First-principles data

We ran r²SCAN on Bi<sub>2</sub>MoO<sub>6</sub> (bismuth molybdenum oxide) [#29] and found that its cell volume per atom is 14 Å³ per atom. Experimentally, Bi2MoO6 (Pca21) has a volume of 13.64 Å³/atom (diffraction). We ran DD-RSH-CAM on a silicon-on-gallium antisite defect in Ga<sub>2</sub>SiSe [#122] and found that its donor level (0/1+) above E<sub>v</sub> is 1.61 eV, its donor ionization energy (0/1+) is 0.21 eV, its acceptor ionization energy (1-/0) is 1.71 eV and its acceptor level (1-/0) below E<sub>c</sub> is 0.12 eV. We ran r²SCAN on β-boron suboxide and found that its average LO phonon energy is 123 meV. When ordered Ba<sub>0.5</sub>Sr<sub>0.5</sub>Sb<sub>2</sub> [#6] is calculated with r2SCAN+rVV10, the imaginary part of the dielectric constant due to interband transitions at 0.5 eV is 11, the imaginary part of the dielectric constant due to interband transitions at 0.75 eV is 8.1, the imaginary part of the dielectric constant due to interband transitions at 1 eV is 9.3, the imaginary part of the dielectric constant due to interband transitions at 1.25 eV is 18, the imaginary part of the dielectric constant due to interband transitions at 1.5 eV is 17 and the imaginary part of the dielectric constant due to interband transitions at 2 eV is 14. When CNTSe [#5] is calculated with r²SCAN, the Cu 3d orbital occupancy per atom is 9.7, the DOS-weighted average of E − E<sub>F</sub> over occupied Cu 3d states is -2.30 eV, the Ni 3d orbital occupancy per atom is 8.6, the DOS-weighted average of E − E<sub>F</sub> over occupied Ni 3d states is -2.66 eV, the Sn 5s orbital occupancy per atom is 1.4 and the DOS-weighted average of E − E<sub>F</sub> over occupied Sn 5s states is -8.35 eV. When UIrS<sub>4</sub> (uranium iridium sulfide) [#10] is calculated with r2SCAN+rVV10, the effective hole mass parallel to b is 8.4 mₑ. We ran r2SCAN+rVV10 on Pd(111) with a V<sub>3</sub>B<sub>4</sub>(112) overlayer and found that its work of interfacial separation is 4.28 J/m2, its shortest nearest-neighbour distance across the interface is 2.06 Å and its ΔΦ (V<sub>3</sub>B<sub>4</sub> relative to Pd) is -0.51 eV. When intermetallic LaPd<sub>4</sub>CuIn<sub>2</sub> [#166] is calculated with r²SCAN, the cell volume per atom is 19 Å³ per atom.